| crystal | space group | case | functional | remark | result | experiment |
|---|---|---|---|---|---|---|
| brannerite-type V2MgO6 | C2/m | - | r²SCAN+U | - | heat of formation -2.54 eV/atom | formation enthalpy -2200.5 kJ/mol, or -2.5341 eV/atom (298 K) |
| rhombohedral Eu2NH | R-3m | - | DFT (r2SCAN) | - | Eu 5d partial density of states at the Fermi level per eV per Eu atom 0.17; Eu 4f partial density of states at the Fermi level per eV per Eu atom 1.35; N 2p partial density of states at the Fermi level per eV per N atom 0.16; H 1s partial density of states at the Fermi level per eV per H atom 0.012 | - |
| Cd2Al2O5 | R3m | - | hybrid DFT (HSE06) | - | calculated bandgap energy 1.81 eV | - |
| tetragonal AlZnIr2 | P4/mmm | - | DFT (r2SCAN) | - | shear modulus G 123 GPa; elastic modulus (E) 316 GPa; Poisson coefficient 0.28; volumetric mass density 14.7 g cm⁻³; bulk modulus −V(∂P/∂V) 243 GPa; universal anisotropy factor A_U 0.11 | - |
| trigonal MgTmNaCl6 | P-31c | - | r²SCAN+rVV10 | 4f levels left out | formation energy relative to the convex hull 0.0 meV per atom; volumetric mass density 3.22 g cm⁻³ | - |
| rhombohedral TbLiSe2 | R-3m | fluorine substitutional on selenium, growth conditions most conducive to defect formation | r²SCAN with HSE06 band edges | further charges may be stable | midgap formation energy -0.05 eV | - |
| orthorhombic K4P21I | Cmcm | - | r²SCAN+rVV10 | - | incompressibility 22 GPa | - |
| beta-TaLi3O4 | C2/c | under an applied pressure of 10 GPa | DFT-PBEsol | - | calculated bandgap energy 4.39 eV | TaLi3O4 (C2/c) at ambient pressure: smallest direct gap 4.85 eV (diffuse reflectance) |
| a-O60In40 | - | palladium substitutional on indium | hybrid DFT (HSE06) | this method missed its lab check; a learned potential made the glass; only 2 of 6 sites gave a value | spread (1σ) across sites of the vertical defect level above E_v for charge -3 to -2 0.02 eV | - |
| orthorhombic Mn2SrF6 | Pnma | - | r²SCAN+U | - | heat of formation -3.38 eV/atom | - |
| tetragonal PbRa2O4 | I4/mmm | - | DFT (r2SCAN) | - | average volume of radium atoms by Bader partitioning 28.2 Å³; average volume of lead atoms by Bader partitioning 13.3 Å³; average volume of oxygen atoms by Bader partitioning 15.4 Å³ | - |
| orthorhombic Zn2SiO5 | Imm2 | - | r²SCAN+rVV10 | - | net spin moment 0.00 μB per atom | - |
| Na2HgSnS2Te2 | Fmm2 | +1.5% uniaxial strain along [001] | hybrid DFT (HSE06) | - | calculated smallest direct gap 0.954 eV | - |
| monoclinic Cu5Al | P2/m | fixed NiCu5 cell | DFT (LDA) | - | density of states N(E) averaged over approximately E_F ± 0.2 eV 0.294 states/eV per atom | - |
| tetragonal Zn4Pd2Sr | P4_2/mnm | - | DFT (r2SCAN) | - | abs. cross section per particle volume (small sphere in water, 400–700 nm) 21 μm²/μm³; abs. cross section per particle volume (small sphere in water, 700–1350 nm) 6.1 μm²/μm³ | - |
| rhombohedral YDy3Tl4S8 | R-3m | - | r²SCAN+rVV10 shifted to the HSE06 gap | - | RI (long-wavelength limit) 2.58; optical permittivity ε_opt 6.64; RI at 589 nm 2.75; double refraction at long wavelengths 0.080; optical birefringence at 589 nm 0.100; direct absorption edge (α = 1 μm⁻¹) 3.28 eV | - |
| hexagonal Sn3Lu5O | P6_3/mcm | - | DFT (r2SCAN) | - | average volume of lutetium atoms by Bader partitioning 16.1 Å³; average volume of tin atoms by Bader partitioning 35.6 Å³; average volume of oxygen atoms by Bader partitioning 13.7 Å³ | - |
| orthorhombic Ba2HOBr | Cmme | - | r²SCAN+rVV10 | - | VB1–VB2 splitting 0.00 eV | - |
| orthorhombic CoLaC2 | Amm2 | - | derived from VASP (r²SCAN) and from the RPA on formation and cohesion (on r²SCAN's orbitals) | - | absolute difference between the RPA and DFT formation energies 0.00 eV/atom | - |
| monoclinic TiBa2S4 | P2_1/m | - | r²SCAN+rVV10 | - | incompressibility 34 GPa | - |
| tetragonal Al2CS | I-42d | electrons | r²SCAN with spin–orbit coupling | - | thermoelectric power (TEP) at 300 K with doping of 1e+18 per cubic centimetre -356 μV/K; thermoelectric power (TEP) at 300 K with doping of 1e+19 per cubic centimetre -171 μV/K; thermoelectric power (TEP) at 300 K with doping of 1e+20 per cubic centimetre -53 μV/K | - |
| SrHfSnS5 | C2/m | - | DFT (r2SCAN) | - | calculated bandgap energy 1.17 eV | - |
| hexagonal TiLa3Sb5 | P6_3/mcm | neutral vacancy on the antimony sublattice, Wyckoff 4d, x = 1/3, y = 2/3, z = 0, antimony-rich growth | r²SCAN+rVV10 | - | defect formation enthalpy ΔH_f 1.87 eV | - |
| monoclinic Ni3Se4O10Cl2(010) slab | C2/m | half a layer of NiCl2 termination above 3 O, from the bulk band edges | hybrid DFT (HSE06) | - | surface electron affinity (EA) 3.09 eV | - |